## Sn2InBiTe5 (space group Cmc21, No. 36)
HSE results
calculated band-gap energy: 1.22 eV

## GaIn2As2Sb (space group P-3m1, No. 164), under +1.12% shear between [0001] and [1-100]
HSE results
calculated band-gap energy: 0.00 eV

## ZrLu2O5 (space group C2/c, No. 15)
G0W0 with spin-orbit coupling results
calculated band-gap energy: 6.44 eV

## WNb2O8 (space group Cm, No. 8)
WC results
calculated band-gap energy: 0.00 eV

## Pd2Ta5 (space group I4/mmm, No. 139)
LAK results
calculated band-gap energy: 0.00 eV

## ScY3O (space group Pm-3m, No. 221)
HSEsol results
calculated band-gap energy: 0.00 eV

## CoCr2TiO6 (space group R3)
HSE results
calculated band-gap energy: 3.57 eV

## InGeSbS (space group P3m1, No. 156)
CAM-B3LYP results
calculated band-gap energy: 3.02 eV

## BiSnSe3 (space group R-3, No. 148), (0001) plane strained biaxially by -1.6%
r²SCANh results
calculated band-gap energy: 0.94 eV

## Rb8I3BrCl4 (space group R-3m, No. 166)
HSE results
calculated band-gap energy: 4.98 eV

## vanadium monotelluride (space group P4/nmm, No. 129)
r²SCAN+rVV10 results
calculated band-gap energy: 0.20 eV

## In3Pd2 (space group P-3m1, No. 164), (0001) plane strained biaxially by -0.8%
HSE03 results
calculated band-gap energy: 0.00 eV

## Co2Sn3 (space group P-4c2), +2% biaxial strain in the (001) plane, other dimensions held
GGA-PBEsol results
calculated band-gap energy: 0.00 eV

## YNa5O4 (space group Pbca, No. 61)
HSE results
calculated band-gap energy: 3.88 eV

## MnN2Se2 (space group C2/m, No. 12), moments aligned ↑↑↓
HSE results
calculated band-gap energy: 0.00 eV

## Cu2Zn2SSe3 (space group Cmmm)
PBEsol+DMFT results
calculated band-gap energy: 0.00 eV

## dicobalt diphosphate (space group P21/c, No. 14)
HSE results
calculated band-gap energy: 4.76 eV

## YAu2Al (space group R-3m)
r²SCAN results
calculated band-gap energy: 0.00 eV

## alpha-calcium pentafluoroaluminate (space group C2/c, No. 15)
HSE results
calculated band-gap energy: 9.63 eV

## CrTh3N6 (space group Cmc21)
HSE results
calculated band-gap energy: 2.57 eV

## dilithium disulfide (space group P-6m2, No. 187)
LDA results
calculated band-gap energy: 0.00 eV

## monoclinic copper germanium sulphide, using the r²SCAN-relaxed structure
DD-r²SCANH with spin-orbit coupling results
calculated band-gap energy: 0.95 eV
observed: band gap = 1.59 eV (exciton photoluminescence)

## Mo2TiSe6 (space group P3m1, No. 156), (0001) plane strained biaxially by -1.5%
r²SCAN results
calculated band-gap energy: 0.00 eV

## Ag3SnTe3 (space group R-3)
r²SCAN+rVV10 results
calculated band-gap energy: 0.00 eV

## AuAgBaF6 (space group C2, No. 5)
WC results
calculated band-gap energy: 0.52 eV

## Al5Zn2Ag4 (space group C2/m, No. 12)
r²SCAN results
calculated band-gap energy: 0.00 eV

## SnCdPb2Te4 (space group R-3m, No. 166)
HSE results
calculated band-gap energy: 0.51 eV

## germanium(II) sulfide (space group P4/m, No. 83)
HSE results
calculated band-gap energy: 1.61 eV
observed: GeS (phase not stated): band gap = 1.65 eV (indirect, bulk)

## Na3Ag3CuCl8 (space group C2/m)
r²SCAN+U results
calculated band-gap energy: 0.47 eV

## CsRb3Gd4S8 (space group R-3m), on the lattice of CsRb3Gd4Se8
HSE12 results
calculated band-gap energy: 3.45 eV

## C21H12OS2 (space group P2/c)
rVV10 results
calculated band-gap energy: 0.70 eV

## VUCsBr6 (space group P312, No. 149)
HSE results
calculated band-gap energy: 3.06 eV